DFT (PBEsol) predicts that trigonal SbCuS₂ (No. 156) has a K_0 of 82 GPa. When SbCuS2 (Pnma) is measured, the bulk modulus is 49 GPa (single crystal, synchrotron single-crystal XRD in neon).
SevenNet-l3i5 (machine-learned potential) gives a neutral vacancy on the oxygen sublattice (VO) (site 1 of 3) in θ-Al₂O₃ (No. 12) (Al-rich environment, 30 atoms per supercell) an E_f of 2.1 eV.
WC gives body-centered cubic Li a density of states within about 0.2 eV of the Fermi energy of 0.473 states/eV per atom, a mean magnitude of the group velocity on the Fermi surface of 8.473 10⁵ m/s, a c11 of 12.92 GPa, a c12 of 12.72 GPa, a c44 of 13.22 GPa and a free-carrier plasma energy averaged over all directions of 6.765 eV. When it is measured, the C11 is 13.5 GPa (cubic, single crystal, 298 K, adiabatic), the C12 is 11.4 GPa (bcc, 298 K), the C44 is 8.78 GPa (bcc, single crystal, 298 K) and the plasma energy is 6.4 eV (by fitting optical data).
VASP (PBEsol with hybrid band edges) gives a crystal of CdTe grown under hydrogen at 10^0 bar, anion share 0.2 and a temperature of 800 °C, with phosphorus doping of 10^16.65 per cm³ a log10 of the p-type carrier density in 1/cm³ of 16.57, an E_A − E_V of 0.0498 eV, a solid solubility as log10(atoms/cm³) of 18.49 and a supersaturation Δμ of -0.665 eV.
PET-MAD-S 1.6+D3(BJ) (machine-learned potential) predicts that a sheet of AlNbAs2Br2 (Pm) (2 layers) has a cleavage energy E_cl of 0.4 J/m2.
r2SCAN meta-GGA predicts that tetragonal Ac₂O₂Te (No. 139) has an electron effective mass m* of 0.45 mₑ.
HSE06@PBE gives monoclinic In₃Al₃P₄As₂ (No. 8) a theoretical VBM–CBM gap of 1.9 eV.
r2SCAN meta-GGA predicts that cubic PdGaSb (No. 216) has a ΔE_f of -0.3 eV atom⁻¹.